With r2SCAN+U+rVV10, we obtain for Tl2CaMnCl6 in No. 148 a manganese electric field gradient (V<sub>zz</sub>) of 0.38 ×10²¹ V/m², an EFG asymmetry (Mn) of 0.00, a size of the Mn NMR quadrupolar coupling C<sub>Q</sub> of 3.06 MHz, a Mn NQR frequency ν<sub>NQR</sub> (highest line) of 0.917 MHz, a chlorine electric field gradient (V<sub>zz</sub>) of 5.30 ×10²¹ V/m² and an EFG asymmetry (Cl) of 0.04.
With r2SCAN+rVV10, we obtain for the barium cerium beryllium arsenide Ba<sub>2</sub>CeBe<sub>2</sub>As<sub>4</sub> in C2/m, no. 12 a mean atomic volume of 24.6 A^3/atom.
Calculations on Sr2IrH5 in I4mm (+1.2% uniaxial strain along [001]) with mBEEF yield an elastic strain energy of 0.446 meV per atom and a σ (uniaxial, tension positive) of 1.032 GPa.
With r²SCAN, we obtain for intermetallic Nb<sub>6</sub>IrSn in Pm-3, no. 200 a calculated energy gap including spin-orbit interaction of 0.00 eV.
Calculations on the (01-12) surface of Rb4MgF6 in R-3c with r2SCAN+rVV10 yield a surface energy σ of 0.52 J m⁻².
Calculations on the 237Np Mössbauer spectrum of Rb4PbNp3O12 in Im-3m with r²SCAN yield an isomer shift at Np nuclei (NpAl<sub>2</sub> standard) of -57 mm/s.
With HISS, we obtain for AgLaSn in I4/mmm a calculated E<sub>g</sub> of 0.00 eV.
Calculations on Ni2CuAl in P4/mmm with PBEsol yield an a-axis length of 3.646 angstrom, a unit-cell parameter c of 3.354 angstrom, a density ρ of 7.746 g/cm³ and an average nearest-neighbour interatomic distance of 2.477 angstrom.
Calculations on a skutterudite rhodium triphosphide(100) slab (terminated by half a layer of P, with P and Rh beneath) with r²SCAN yield a workfunction of 5.37 eV.
Calculations on AlMoO(PO4)2 in P4/ncc with r2SCAN+U yield a mean atomic volume of 13.0 A^3/atom. Experiment gives AlMoO(PO4)2 (P4/ncc) a volume of 12.96 Å³/atom (diffraction).
With r²SCAN, we obtain for NdCr4Al8 in I4/mmm a Nd-5d N(E<sub>F</sub>) per eV per Nd atom of 0.41, a Cr-3d N(E<sub>F</sub>) per eV per Cr atom of 0.38 and an Al-3p N(E<sub>F</sub>) per eV per Al atom of 0.13.
Calculations on La<sub>6</sub>N<sub>3</sub>S<sub>2</sub>Se in C2/m, no. 12 with r²SCAN yield a number of electrons in occupied 4p states per Se atom of 4.4, a selenium 4p band centre (filled states only, Fermi level at zero) of -3.91 eV, a number of electrons in occupied 3p states per S atom of 4.6 and a sulfur 3p band centre (filled states only, Fermi level at zero) of -4.14 eV.
Calculations on the tin bismuth antimonide Sn<sub>4</sub>BiSb in Pmmm, no. 47 with r2SCAN+rVV10 yield a L* value of 93, a CIELAB a* of -1, a CIELAB b* (+ yellow, − blue) of -3 and a C*<sub>ab</sub> of 3.
Calculations on As<sub>3</sub>CaGeRh<sub>6</sub> in P-6m2, no. 187 with r²SCAN yield an ε<sub>2</sub> at 3 eV excluding the intraband (Drude) term of 14 and an ε<sub>2</sub> at 5 eV excluding the intraband (Drude) term of 7.5.
Calculations on intermetallic Ba<sub>3</sub>Mg in P4/mmm, no. 123 with r²SCAN yield a width of the energy range where the principal components of Re ε differ in sign of 0.00 eV and a mean imaginary part of the interband dielectric function from 800 to 2500 nm of 22.
With r2SCAN+U, we obtain for the strontium iron rhodium oxide SrFeRhO<sub>6</sub> in P312, no. 149 a Pugh's ductility index (B/G) of 2.35, a longitudinal wave velocity of 5.77 km s⁻¹, a shear wave velocity of 3.01 km s⁻¹, a mean sound speed of 3.37 km s⁻¹, a θ<sub>D</sub> of 425 K and a minimum lattice thermal conductivity κ<sub>min</sub> of 1.2 W/m-K.
With HSE06, we obtain for the bismuth nickel iron oxide BiNi<sub>2</sub>FeO<sub>6</sub> in R3, no. 146 a clamped-ion dielectric permittivity ε(∞) of 5.78, a refractive index n of 2.41, a birefringence of 0.052, a reflectance R (hν < E<sub>g</sub>) of 0.170 and an electronic polarisability of 16.1 Å³ per formula unit.
With r2SCAN shifted to the HSE06 gap, we obtain for Ba6PtRu2O12Cl2 in P-3m1 a long-wavelength refractive index of 2.02, a clamped-ion dielectric permittivity ε(∞) of 4.08, an optical constant n at 589 nm of 2.11, a birefringence Δn at long wavelengths of 0.047, a birefringence at a wavelength of 589 nm of 0.052 and a lowest photon energy with direct absorption coefficient α<sub>dir</sub> ≥ 1 μm⁻¹ of 2.77 eV.
Calculations on an Al<sub>2</sub>Cu<sub>2</sub>SSe<sub>3</sub>(001) slab in C2, no. 5 (Cu-terminated, with Se beneath, from the bulk band edges) with r²SCAN yield a surface electron affinity of 3.52 eV.
With r²SCAN, we obtain for BNd<sub>3</sub>O<sub>9</sub>W in P6<sub>3</sub>, no. 173 (evaluated at temperature T = 300 K) a phonon thermal conductivity in the a direction inside one 100 nm grain of 1.9 W/m-K, a lattice thermal conductivity along the b axis within a single 100 nm grain of 1.9 W/m-K and an intragrain lattice thermal conductivity along c for a grain size of 100 nm of 2.2 W/m-K.
With HSE06, we obtain for lanthanum fluoride sulfide in Pnma, no. 62 a calculated E<sub>g</sub> of 4.05 eV. Experimentally, LaSF (P4/nmm) has a band gap of 2.8 eV (optical absorption edge).
Calculations on metacinnabar (mercuric sulfide) with r2SCAN + spin-orbit coupling (remark: The undoped crystal's own electrons and holes change the coefficient by 10 μV/K or more up to 10¹⁹ per cm³ at 300 K, up to 10²⁰ at 600 K and up to 10²⁰ at 900 K, and the second set's often at heavier doping and lower temperature too. Those values, of which some even have their sign reversed, hang on the gap, and on giving electrons and holes the same relaxation time. r2SCAN usually makes a gap too narrow. HSE06 gives these bands a gap of 0.37 eV) yield a 300 K conductivity-to-relaxation-time ratio (undoped) of 0.62 ×10¹⁸ per Ω m s, a 600 K conductivity-to-relaxation-time ratio (undoped) of 1.9 ×10¹⁸ per Ω m s and a 900 K conductivity-to-relaxation-time ratio (undoped) of 3.5 ×10¹⁸ per Ω m s.
Calculations on caesium chlorate in R3m, no. 160 with r²SCAN yield a powder SHG coefficient of 0.57 pm/V, a maximum second-order NLO coefficient d for co-polarized fundamental and SH waves of 0.81 pm/V and a Miller coefficient of 0.193 pm/V.
Calculations on the indium gallium aluminum nitride InGa<sub>3</sub>AlN<sub>5</sub> in R3m, no. 160 ((0001)-plane biaxial strain: -0.8%) with PBEsol (remark: without LO-TO splitting) yield a highest Γ-point phonon frequency of 769 cm⁻¹.
Calculations on La<sub>2</sub>PPd<sub>2</sub>Si in P-6m2, no. 187 with r²SCAN yield a phosphorus electric field gradient (V<sub>zz</sub>) of -4.20 ×10²¹ V/m² and an EFG asymmetry (P) of 0.00.
Calculations on C<sub>18</sub>H<sub>30</sub>Ni<sub>2</sub>O<sub>24</sub>Zn in C2, no. 5 with r2SCAN+U+rVV10 yield a conduction-band effective mass of 45.00 m_0.
Calculations on the magnesium iron antimonide Mg<sub>14</sub>FeSb in P-6m2, no. 187 with r²SCAN yield an average QTAIM charge of Fe of -3.83 e and an average QTAIM charge of Sb of -2.70 e.
With LDA+U, we obtain for the scandium rubidium copper oxide Sc<sub>3</sub>RbCu<sub>2</sub>O<sub>6</sub> in C2/m, no. 12 a mean atomic volume of 13.3 A^3/atom.
Calculations on the zinc iridium fluoride ZnIrF<sub>6</sub> in R-3, no. 148 with r²SCAN yield a mean atomic volume of 12.4 A^3/atom.
With r²SCAN, we obtain for CdCu<sub>2</sub>S<sub>3</sub>SeSi in P1, no. 1 a density ρ of 4.598 g/cm³, an average nearest-neighbour interatomic distance of 2.255 angstrom, an a-axis length of 5.413 angstrom, a lattice parameter b of 5.437 angstrom, a unit-cell parameter c of 6.618 angstrom and an average nearest-neighbor distance at the 4-coordinate Si site of 2.190 angstrom.
Calculations on the magnesium nickel iodide Mg<sub>2</sub>NiI<sub>6</sub> in P-31m, no. 162 with HSE06 yield a calculated monolayer band gap of 2.93 eV.
With r²SCAN, we obtain for intermetallic La<sub>2</sub>MgCo<sub>9</sub> in R3m, no. 160 a logarithmic volume derivative of the magnetic moment of 0.75 and a modulus of hydrostatic compression of 106 GPa.